Calculated properties

Within PBEsol, GaAlN2 (R-3m) is found to have a mean atomic volume of 8.9 Å^3/atom.

Within rSCAN, HfAg (P4/nmm, No. 129) is found to have a mean atomic volume of 19.2 Å^3/atom.

Within r²SCAN+rVV10, S (elemental sulfur) (P3_221, No. 154) is found to have a mean atomic volume of 23.8 Å^3/atom. Measurements on S (Fddd) find a volume of 26.15 Å³/atom (293 K, diffraction).

Li3UO4 (I4/mmm, No. 139) was studied in PBEsol, where its mean atomic volume equals 10.3 Å^3/atom.

Within SevenNet-l3i5 (machine-learned potential), PtCu5Al4 (P3m1, No. 156) ((0001)-plane biaxial strain: -3.6%) is found to have a mean atomic volume of 13.3 Å^3/atom.

Ag3SbSe4 (Pmn21) was studied in r²SCAN+rVV10, where its mean atomic volume equals 26.1 Å^3/atom.

Within r2SCAN, Rh2PtSn (P4/mmm) is found to have a mean atomic volume of 15.5 Å^3/atom.

Ta2FeNi9 (P4/mmm, No. 123) was studied in r2SCAN, where its mean atomic volume equals 11.7 Å^3/atom.